hexagonal NaBaSb (space group P-62m) / r2SCAN+rVV10 shifted to the HSE06 gap / static index of refraction (electronic only): 2.88 / ε_∞: 8.30 / index of refraction at 589 nm: 3.66 / zero-frequency electronic birefringence Δn(0): 0.022 / birefringence Δn at 589 nm: 0.436 / photon energy at which the direct absorption coefficient reaches 1 μm⁻¹: 1.44 eV
Y4BiTe2Se (space group P2/m) / r2SCAN+rVV10 / C11: 117 GPa / C12: 36.4 GPa / C13: 53.3 GPa / C22: 115 GPa / C23: 54.8 GPa / C33: 95.1 GPa
CrIrSe4 (space group P21/c) / hybrid DFT (HSE06) / calculated energy band gap: 0.00 eV
orthorhombic Mn2SnPb3 (space group Fmm2), under biaxial strain of +1.2% in the (001) plane / DFT (PBEsol) / lattice parameter along the a axis: 5.597 Å / b lattice parameter: 9.709 Å / unit-cell parameter c: 9.718 Å / ρ: 10.69 g cm⁻³ / average nearest-neighbor distance: 2.872 Å / minimum distance from Mn to its nearest neighbors: 2.799 Å
Ir3CuAl4 (space group Im-3m), (110) surface, slab: large / DFT (r2SCAN) / E_ads(F) from r2SCAN: -0.93 eV
tetragonal ordered In0.25Al0.75Sb (space group I-42m), +2% (100) biaxial strain, out-of-plane dimension fixed / DFT (PBEsol) (remark: doubtful) / mean high-frequency relative permittivity: 13.76 / direction-averaged n(0): 3.709
trigonal ZrSn2S5Se (space group P3m1) / PET-OMat-S+D3(BJ) (machine-learned potential) / K_0: 39 GPa
tetragonal FePd5Cu4 (space group P4/mmm) / DFT (r2SCAN) / imaginary part of the interband dielectric function at 3 eV: 11 / imaginary part of the interband dielectric function at 5 eV: 5.3
CaLaCo4B4 (space group P4/mmm) / DFT (r2SCAN) / N(E_F): 0.35 per eV per atom
monoclinic TiTa (space group P21/m) / WC / cell volume per atom: 17.2 Å^3/atom
orthorhombic MnB4 (space group Immm) / DFT (r2SCAN) / modulus of rigidity: 258 GPa / Young's modulus: 594 GPa / lateral contraction ratio ν: 0.15 / ρ: 4.48 g cm⁻³ / B: 278 GPa / universal elastic anisotropy index: 0.40; vs lab value: MnB4 (C2/m): density 4.45 g/cm³ (X-ray density); MnB4 (monoclinic, Peierls-distorted, P21/c): bulk modulus 254 GPa (synchrotron powder X-ray diffraction in diamond anvil cell)
monoclinic K2Ca3Cl8 (space group C2/m) / hybrid DFT (HSE06) / calculated energy band gap: 6.84 eV
rhombohedral AgSbF6 (space group R-3) / r2SCAN shifted to the HSE06 gap / real part of the refractive index at 589 nm with the electric field perpendicular to c: 1.50 / real part of the refractive index for E ∥ c at 589 nm: 1.52
orthorhombic SrAl2S4 (space group Cccm), p-type carriers / HSE06 + spin-orbit coupling / thermoelectric power at 600 K and a carrier density of 1e+18 cm⁻³: 719 uV/K / thermoelectric power at 600 K and a carrier density of 1e+19 cm⁻³: 520 uV/K / thermoelectric power at 600 K and a carrier density of 1e+20 cm⁻³: 323 uV/K / thermoelectric power at 600 K and a carrier density of 1e+21 cm⁻³: 136 uV/K
rhombohedral La8Ge3PTe4 (space group R-3m) / r2SCAN+rVV10 / C11: 107 GPa / C12: 31.6 GPa / C13: 44.0 GPa / C33: 93.0 GPa / C44: 49.5 GPa / C14: -19.2 GPa
hexagonal Tc (10-11)/rhombohedral InF3 (10-14) interface / r2SCAN+rVV10 with HSE06 band edges (remark: this method failed a lab check: a barrier's change between two metals on one substrate) / n-SBH: 1.31 eV / p-SBH: 5.12 eV
cubic perovskite SnHfO3 / rSCAN / ΔH_f: -2.54 eV atom⁻¹
orthorhombic CsAsSe2 (space group Pbca), N on the Se site (NSe), growth environment most conducive to this defect, lattice site 8c (0.02, 0.63, 0.72) / r2SCAN+rVV10 with HSE06 band edges / defect formation energy at the valence band maximum (q = -1): 3.42 eV
tetragonal Cu2AgAl2 (space group P4/mbm) / DFT (r2SCAN) / L* value: 89 / CIE 1976 a* coordinate: 0.00 / CIELAB yellow-blue coordinate b*: 0.00 / C*_ab: 1
tetragonal LaAgSb2 (space group P4/nmm), p-type carriers / r2SCAN + spin-orbit coupling (remark: The undoped crystal's own electrons and holes change the coefficient by 10 μV/K or more up to 10²¹ per cm³ at 300 K, up to 10²¹ at 600 K and up to 10²¹ at 900 K, and the second set's often at heavier doping and lower temperature too. Those values, of which some even have their sign reversed, hang on the overlap, and on giving electrons and holes the same relaxation time. r2SCAN can close a real gap) / thermoelectric power at 600 K and a carrier density of 1e+21 cm⁻³: -38 uV/K
tetragonal Li2CaGeO4 (space group I-42m), Ge monovacancy (VGe), in the growth environment that most promotes this defect / r2SCAN with HSE06 band edges (remark: further charges may be stable) / defect formation energy at the valence band maximum (q = -2): 11.45 eV / defect formation energy at the valence band maximum (q = -3): 14.86 eV / defect formation energy at the valence band maximum (q = -4): 18.71 eV
monoclinic Ca2PuI6 (space group C2/m) / r2SCAN+rVV10 / magnetization: 0.19 T / spin polarization at the Fermi level: 100 %
tetragonal Ni14GaP (space group P4/mmm) / DFT (r2SCAN) / number of 3p electrons per phosphorus atom in filled states: 3.8 / normalized first moment of the occupied P 3p projected density of states about E_F: -5.89 eV
cubic Zr3Al (space group Pm-3m) / DFT (r2SCAN) (remark: metallic, and in good metals electrons carry most of the heat) / electronic contribution to the thermal conductivity at room temperature (Wiedemann–Franz law): 20 W/(m K) / Pugh's ductility index (B/G): 1.73 / v_l: 5.52 km s⁻¹ / S-wave velocity V_S: 3.15 km s⁻¹ / average speed of sound: 3.50 km s⁻¹ / Debye temperature T_D: 378 K / amorphous limit of the lattice thermal conductivity: 0.86 W/(m K)
cubic perovskite RbMgF3 (space group Pm-3m) / DFT (r2SCAN) / mean force-constant self-term for Rb: 73 N/m / mean force-constant self-term for Mg: 166 N/m / mean force-constant self-term for F: 92 N/m
YPu2F8 (space group C2/m) / r2SCAN+U / calculated total gap width in the non-metallic spin channel: 7.68 eV
hexagonal SrGaPO (space group P63mc) / DFT (r2SCAN) / powder SHG coefficient: 3.02 pm/V / largest second-harmonic generation d coefficient for all-parallel polarisations: 5.87 pm/V / Miller's ratio: 0.021 pm/V
rhombohedral Ca4CdSe5 (space group R-3m) / r2SCAN+rVV10 / ab-plane effective electron mass: 0.48 m_0 / electron effective mass along [001]: 0.57 m_0
trigonal Ti3TaAl2N2 (space group P3m1) / HISS+SOC / density of states N(E) averaged over approximately E_F ± 0.2 eV: 0.297 states/eV per atom
tetragonal Y4BiMgSe4 (space group I4/m), (100) surface plane / r2SCAN+rVV10 / surface energy per unit area: 0.79 J m-2
CoAlO3 (space group C2/m), no spin / r2SCAN+U / ρ: 4.89 g cm⁻³
triclinic C2H5Cd2N5O8S2 (space group P-1) / r2SCAN+rVV10 / hole effective mass m_h* at 10° from [010]: 1.8 m_0 / hole effective mass m_h* at 15° from the (100) normal: 5.8 m_0